Dy2O3 [P-3m1], holes by hybrid DFT (HSE06) -> maximum power factor per unit relaxation time (PF/τ) for Seebeck magnitudes ≥ 100 μV/K at 300 K 12 ×10¹⁰ W/(m K² s)
lutetium indium iodide (LuInI6) [C2] by r2SCAN+rVV10 -> me* at 8° from the (100) plane normal 1.0 m_e, conduction-band effective mass along b 1.8 m_e, electron effective mass in a direction tilted 8 degrees from the c axis 2.3 m_e
La7SbP5 [Cmcm] by r2SCAN+rVV10 -> energy above the hull (EAH) 0.0 meV per atom, crystal binding energy relative to isolated atoms 5.53 eV atom⁻¹, mass density 5.40 g/cc, ΔEf with SOC -1.674 eV atom⁻¹
barium tantalum oxide (Ba4Ta2O9) [P63/m], Ba-site K (K_Ba), 4f site at (1/3, 2/3, 0.13) by DD-RSH-CAM -> (+/−) CTL above the VBM 2.16 eV, (+/−) CTL below the CBM 4.97 eV
cobalt niobate [Pbcn] by HSE06+D3 (remark: D3 may have made this false) -> volume per atom 11.1 Å³/atom; vs experiment: volume = 11.32 Å³/atom (diffraction)
La2Pd6As [C2/m] by DFT (r2SCAN) -> Vzz at the La nucleus 1.76 ×10²¹ V/m², asymmetry parameter of the electric field gradient at La 0.14, magnitude of the La quadrupole coupling constant 8.76 MHz, position of the highest-frequency peak in the lanthanum NQR spectrum 1.87 MHz, Vzz at the As nucleus 2.58 ×10²¹ V/m², asymmetry parameter of the electric field gradient at As 0.23
strontium aluminum sulfide (SrAl4S7) [Pmn21] by DFT (r2SCAN) -> mean force-constant self-term for Sr 32 N/m, mean force-constant self-term for Al 215 N/m, mean force-constant self-term for S 154 N/m
amorphous Si39Mg37Sr24 oxynitride with 21% N by hybrid DFT (HSE06) (remark: a learned potential made the glass) -> calculated electronic band gap taking tail states into account 3.871 eV
tin tantalum niobium sulfide (Sn2TaNbS4) [P-6m2] by DFT (r2SCAN) -> wavelength of the reflectance dip 490 nm, minimum reflectance of the dip 36 %
PCl2 [P-1] by r2SCAN+D3(BJ) -> volume per atom 27.1 Å³/atom
lithium yttrium selenide (LiYSe2) [P-3m1] by TASK -> effective mass of electrons 0.61 m_e
Sc8MgNi2 intermetallic [C2/m] by DFT (r2SCAN) -> magnitude of the Ni quadrupole coupling constant 26.8 MHz, position of the highest-frequency peak in the nickel NQR spectrum 13.4 MHz
zirconium niobium oxide (ZrNb2O6) [P42/mnm] by DFT (r2SCAN) -> volume per atom 12.2 Å³/atom
Sc3Rh2Pt intermetallic [P4/mmm] by SevenNet-0 (machine-learned potential) -> single-crystal elastic constant C44 27.41 GPa, νH 0.440, longitudinal wave velocity of the polycrystalline aggregate 4.601 km s⁻¹, transverse sound velocity vt of the polycrystalline aggregate 1.504 km s⁻¹, θD from the mean sound velocity 196.9 K
gadolinium bismuth oxide (GdBiO4) [P21/c] by DFT (r2SCAN) (remark: without LO-TO splitting) -> top zone-centre optical mode 660 1/cm
indium gallium aluminum antimonide (InGaAl2Sb4) [P-4m2] by PET-OMAD-S (machine-learned potential) -> volume per atom 30.3 Å³/atom
CaRuAl4 intermetallic [Pmma] by DFT (r2SCAN) -> distance between the nearest ruthenium and aluminum atoms 2.37 Å, distance between the nearest calcium and ruthenium atoms 3.00 Å
Mg2YPd intermetallic [Cmcm], (001) facet, 16.5 Å thick film by PET-OMat-S (machine-learned potential) -> surface energy 0.88 J/m2
Mg2Cu2Al3 intermetallic [C2/m] by DFT (r2SCAN) -> unscreened free-electron (Drude) plasma energy 6.63 eV, minimum unscreened plasma energy over polarizations 5.97 eV, position of the lowest plasmon resonance 14.38 eV, localised surface plasmon Q factor (−ε1/ε2) for 633 nm light 0.29, solar absorptance αs (opaque) 29 %, visible light transmittance of a 10 nm film 16 %
zirconium monoarsenide [R3m] by DFT (r2SCAN) -> lattice parameter a 3.783 Å, lattice constant c 19.83 Å, mass density 6.736 g/cc, mean NN distance 2.704 Å
La4SnBiTe2 [P2/m] by r2SCAN+rVV10 -> unscreened free-electron (Drude) plasma energy 3.01 eV, position of the lowest plasmon resonance 0.78 eV, transparency bandwidth above the plasmon resonance 0.00 eV, solar absorptance αs (opaque) 64 %, visible light transmittance of a 10 nm film 40 %, width of the photon-energy range with hyperbolic dispersion 0.00 eV
beryllium oxide [I4/m] by DFT (r2SCAN) -> volume per atom 8.0 Å³/atom; vs experiment: BeO (P63mc): volume = 6.90 Å³/atom (diffraction)
zirconium sulfide (Zr2S) [P63/mmc], (10-10) facet by r2SCAN+rVV10 -> E_vac − EF 4.24 eV
LaYGe2 [Pmc21] by DFT (r2SCAN) -> Vzz at the La nucleus -4.95 ×10²¹ V/m², asymmetry parameter of the electric field gradient at La 0.90, magnitude of the La quadrupole coupling constant 24.6 MHz, position of the highest-frequency peak in the lanthanum NQR spectrum 4.82 MHz, Vzz at the Y nucleus 1.70 ×10²¹ V/m², asymmetry parameter of the electric field gradient at Y 0.30
SrLaAgSe2S [Cmcm], Mg on La's site, in the growth that favours it most by r2SCAN+rVV10 with HSE06 band edges (remark: further charges may be stable) -> charge-state 0 formation energy (EF at the VB maximum) 1.62 eV, charge-state -1 formation energy (EF at the VB maximum) 1.94 eV
NaY2US6 [R3] by r2SCAN+rVV10 -> magnetic polarization J 0.046 T
Sr3CaMg4 [P4/mmm] by DFT (r2SCAN) -> shear modulus 13.4 GPa, Young's modulus 33.4 GPa, lateral contraction ratio ν 0.25, mass density 2.34 g/cc, bulk modulus 21.9 GPa, AU 2.3
potassium erbium molybdenum oxide (KErMo2O8) [Pbcn] by DFT (r2SCAN) -> shear modulus 18.5 GPa, Young's modulus 47.5 GPa, lateral contraction ratio ν 0.29, mass density 4.76 g/cc, bulk modulus 32.8 GPa, AU 1.4
Li2ZnSnSe4 [Pc], on the r2SCAN structure by DD-r2SCANH with spin-orbit coupling -> calculated electronic band gap 2.99 eV; vs experiment: band gap = 2.0 eV (monoclinic)
barium sulfate [P21/c] by DFT (r2SCAN) -> distance between the nearest sulfur and oxygen atoms 1.48 Å, distance between the nearest barium and oxygen atoms 2.72 Å
Fr2NaGdF6 [Fm-3m] by hybrid DFT (HSE06) -> calculated smallest direct band-gap energy Eg,dir 8.31 eV, calculated band gap including spin-orbit coupling 8.06 eV
cubic silver (111) deposited on trigonal Ho2O2Se (0001) by r2SCAN+rVV10 (remark: this method failed a lab check: work of separation) -> interface separation energy 0.776 J/m2